[r²SCAN] Ru3Ir (Pmmn), (100)-oriented surface, 8.5 Å film: mean distance to the nearest neighbour = 2.597 Å, distance between the film's outermost nuclei = 6.333 Å, shortest distance between two atoms = 2.592 Å
[vdW-DF-cx] MnSO4 (Cmcm): lattice constant a = 5.318 Å, lattice constant b = 8.028 Å, lattice constant c = 6.735 Å; vs experiment: a = 5.267, b = 8.046, c = 6.848 Å (diffraction, on the paper's own axes)
[r2SCAN+rVV10] rhombohedral bismuth (01-12) grown on monoclinic zirconia (11-1) (remark: this method failed a lab check: work of separation): work of separation = 0.47 J/m²
[r2SCAN shifted to the HSE06 gap + spin-orbit coupling] RbBiSeS (R3m): theoretical onset above band gap = 0.40 eV, onset of direct absorption at 10 per μm = 2.03 eV, direct absorption at 589 nm = 15 per μm, efficiency of an ideal solar cell 0.5 μm thick by direct absorption = 20.1 %
[r²SCAN] CaLaPd5Ga2 (P4/mmm): states at the Fermi level per eV per atom of its element (Ca 3d) = 0.20, states at the Fermi level per eV per atom of its element (La 5d) = 0.39, states at the Fermi level per eV per atom of its element (La 4f) = 0.029, states at the Fermi level per eV per atom of its element (Pd 4d) = 0.14, states at the Fermi level per eV per atom of its element (Ga 4s) = 0.040, states at the Fermi level per eV per atom of its element (Ga 4p) = 0.43
[r²SCAN] LaMg4Ga2 (Cmmm): resistivity times mean free path along worst axis = 18.0 ×10⁻¹⁶ Ω m²
[r2SCAN+rVV10] FrZnSbTe3 (Cmcm): wavelength (dip in reflectance) = 450 nm, reflectance (dip in reflectance) = 39 %
[r2SCAN+U+rVV10] VF4 (P2_1/c): energy of formation = -2.98 eV/atom; vs experiment: formation enthalpy = -1412 kJ/mol (298 K, tabulated standard value)